DFT results

1. orthorhombic Co₄Ni (space group Immm, no. 71): EAM (force field) volume 11.6 Å³/atom
2. rhombohedral dibismuth triselenide: OFR2 volume 28.7 Å³/atom; vs lab value: volume 28.38 Å³/atom (diffraction)
3. monoclinic plutonium(IV) selenite (space group P2₁/c, no. 14): DFT-r2SCAN volume 14.7 Å³/atom
4. monoclinic HgPbZn₃S₃Te₂ (space group Cm, no. 8): optPBE-vdW volume 27.7 Å³/atom